DFT results

LaPt$_2$SnP (P4/nmm, #129)
functional: r2SCAN meta-GGA
N(E$_F$) including spin-orbit coupling: 0.53 per eV per atom

ordered PbS$_{0.5}$Se$_{0.5}$ (Cm, #8)
functional: HSE06 hybrid DFT
calculated maximum gap around the Fermi energy: 0.854 eV
calculated energy gap between occupied and unoccupied states: 0.854 eV
experiment: PbS0.5Se0.5 (alloy, Fm-3m): band gap = 0.33 eV (300 K)

cubic PdSe$_2$, Mo$_\text{Pd}$ defect, substitution level 1/8
functional: r²SCAN+SOC
density of electronic states g(E) within roughly 0.4 eV on either side of the Fermi level: 0.566 states/eV per atom

HfRuZn$_{11}$ (C2/m, #12)
functional: r2SCAN meta-GGA
C$_{abs}$/V of a small sphere in water (400–700 nm): 13 μm²/μm³
C$_{abs}$/V of a small sphere in water (700–1350 nm): 4.6 μm²/μm³

MgAgIn (P-62m)
functional: r2SCAN meta-GGA
average Bader volume per Mg atom: 6.9 Å³
average Bader volume per Ag atom: 26.9 Å³
average Bader volume per In atom: 27.1 Å³

Ba$_2$SiS$_4$ (Pnma, #62)
functional: r²SCAN+rVV10
G-modulus: 18.8 GPa
E: 49.0 GPa
Poisson ratio: 0.31
theoretical density: 3.94 g/cm3
bulk modulus under hydrostatic loading: 41.0 GPa
A^U: 0.67
experiment: density = 3.93 g/cm³ (orthorhombic, X-ray density)

CaIrZnSn (Cmc2$_1$, #36)
functional: r2SCAN meta-GGA
N(E$_F$) including spin-orbit coupling: 0.44 per eV per atom

C$_{15}$H$_7$NO$_3$ (P2$_1$, #4)
functional: r²SCAN+rVV10
average Bader charge of C: 0.26 e
average Bader charge of H: 0.15 e
average Bader charge of O: -1.20 e
average Bader charge of N: -1.33 e

Ca$_5$Ni$_{16}$H$_{19}$ (P4/mmm, #123), double counting: fixed, bands: pbesol, kelvin: 600
functional: PBEsol+DMFT at 600 K with a fixed double counting, paramagnetic
band gap of the paramagnetic state from DMFT: 0.0 eV
correlation-induced mass enhancement calculated with DMFT: 1.80
γ per formula unit (DMFT): 103.1 mJ/(mol K²)
largest screened local moment along one axis from paramagnetic DMFT: 0.30 μB
max. local √⟨m_z²⟩ (DMFT): 1.01 μB

W$_7$Cr (R$\bar{3}$m, #166)
functional: r2SCAN meta-GGA
DOS(E$_F$): 0.42 per eV per atom

Sr$_2$TeO$_5$ (Pnnm, #58)
functional: r2SCAN meta-GGA
theoretical density: 4.57 g/cm3
cohesive energy: 4.66 eV per atom

HgBeTe2 (Pmc21)
functional: r²SCAN+rVV10 and r²SCAN
centre of the most intense infrared absorption band: 377 1/cm
band strength A of the most intense IR absorption: 309 km/mol
ΣI_IR: 1071 km/mol
highest polar LO phonon frequency: 479 1/cm

Nb$_6$Ru$_5$Cu (Immm, #71), 99Ru Mössbauer spectrum
functional: r2SCAN meta-GGA
site-averaged isomer shift δ$_{IS}$ (rel. to Ru metal): 0.09 mm/s

ScCoP (Pnma, #62)
functional: r²SCAN + SOC
spin-only magnetisation: 0.25 T

Ti$_2$Pd$_3$Ag (P4mm, #99)
functional: r2SCAN meta-GGA
number of electrons in occupied 3d states per Ti atom: 2.7
normalized first moment of the occupied Ti 3d projected density of states about E$_F$: -2.13 eV
number of electrons in occupied 4d states per Pd atom: 9.3
normalized first moment of the occupied Pd 4d projected density of states about E$_F$: -3.38 eV
number of electrons in occupied 4d states per Ag atom: 9.7
normalized first moment of the occupied Ag 4d projected density of states about E$_F$: -5.26 eV

wurtzite ZnO, Fe diffusing interstitially, triply positive, unpaired electrons: 5
functional: r2SCAN meta-GGA
remark: In r2SCAN a form with the displaced host atom further from the guest, or the host further rearranged, lies up to 0.3 eV below the lowest compact form
barrier to migration along the (0 0 1) plane: 1.08 eV
upper-bound estimate of the three-dimensional migration energy barrier: 1.31 eV